K3VO4 [No. 121]
functional: HSE06
calculated least direct gap: 5.26 eV

SiO2 [No. 104]
functional: r2SCAN+rVV10
calculated least direct gap: 5.97 eV
lab value: SiO2 (P42/mnm): optical gap = 8.75 eV (single crystal, 290 K, optical absorption threshold)

Cs3YBr6 [No. 84]
functional: HSE06
calculated least direct gap: 5.44 eV

Cs5S2Cl [P212121]
functional: HSE06
calculated least direct gap: 3.13 eV

CsMg4P3 [P4/mmm]
functional: HSEsol
calculated least direct gap: 2.02 eV
density: 2.73 g/cm³
energy above competing phases: 1 meV/atom

Hf(CN2)2 [No. 60]
functional: HSE06
calculated least direct gap: 3.86 eV
calculated band gap with spin-orbit coupling: 3.86 eV

CuScO2 [No. 13]
functional: HSE06
calculated least direct gap: 2.93 eV
lab value: CuScO2 (3-layer polytype, R-3m): optical gap = 3.88 eV (powder, UV-vis absorption spectra)

Lu3GaO6 [No. 36]
functional: HSE06
calculated least direct gap: 5.21 eV
density: 9.09 g/cm³

LiAgO [No. 139]
functional: HSE06
calculated least direct gap: 3.03 eV

RbOH [Cmc21]
functional: HSE06
calculated least direct gap: 5.44 eV

RbClF2 [No. 123]
functional: HSE06
calculated least direct gap: 4.60 eV

NaRhS2 [No. 194]
functional: HSE06
calculated least direct gap: 2.15 eV